Calculated properties

rubidium copper sulfide (RbCu3S2) [C2/m] was studied in r²SCAN, where its mean net atomic charge of Rb from Bader analysis equals 0.80 e, its mean net atomic charge of Cu from Bader analysis equals 0.38 e and its mean net atomic charge of S from Bader analysis equals -0.97 e.

A neutral La vacancy in weberite-type La3TaO7 [Cmcm] (site 8g at 0.23 0.3 0.25, La-rich) was studied in r²SCAN, where its defect formation energy equals 12.31 eV.

Within PBEsol+DMFT, mercury manganese telluride (HgMn6Te7) [I-4m2] is found to have a theoretical E_gap of 1.26 eV.

Measurements on BeTe (F-43m) find a smallest direct gap of 4.2 eV and a density of 5.09 g/cm³ (zincblende, calculated density). zinc-blende beryllium telluride was studied in HSE06+D3, where its theoretical minimum vertical gap between the valence and conduction bands equals 4.42 eV and its mass density equals 5.33 g cm⁻³.

Ni2Cu3Al3 intermetallic [P-62m] was studied in r²SCAN, where its bare Drude plasma energy equals 5.74 eV, its lowest unscreened intraband plasma energy over electric-field directions equals 5.67 eV, its lowest bulk plasmon energy equals 16.91 eV, its −ε_1/ε_2 at 633 nm equals 0.27, its solar absorptivity of the opaque material equals 37 % and its T_lum (film thickness 10 nm) equals 22 %.

Within r2SCAN+rVV10, Fr2NpO2Br4 [P21/c] is found to have a theoretical E_gap of 1.38 eV.

ScPd8 intermetallic [I4/mmm] was studied in mBEEF, where its V/N equals 15.1 Å^3/atom.

CsPbGaSe3 [Cmcm] was studied in r2SCAN+rVV10, where its mean net atomic charge of Cs from Bader analysis equals 0.81 e, its mean net atomic charge of Pb from Bader analysis equals 0.97 e, its mean net atomic charge of Ga from Bader analysis equals 1.01 e and its mean net atomic charge of Se from Bader analysis equals -0.93 e.

Within r²SCAN, Ba4Pd4Si4H [R3] (no spin) is found to have a V/N of 23.4 Å^3/atom.

Within r²SCAN, ZnGaAl14 [Amm2] is found to have a N_3d(E_F) of Zn in states/(eV·Zn atom) of 0.018, a N_4s(E_F) of Ga in states/(eV·Ga atom) of 0.10, a N_4p(E_F) of Ga in states/(eV·Ga atom) of 0.26 and a N_3p(E_F) of Al in states/(eV·Al atom) of 0.25.

In experiments on YNbO4 (C2/c), the optical gap is 4.4 eV (at an unstated temperature, from Tauc plots of transmittance, on a single crystal). yttrium niobate [P2/c] (-2.4% uniaxial strain along [100]) was studied in r²SCAN, where its theoretical E_gap equals 3.91 eV.

Within r2SCAN+rVV10, cesium palladium neptunium selenide (CsPdNpSe3) [Cmcm] is found to have a DOS at E_F with SOC of 0.42 per eV per atom.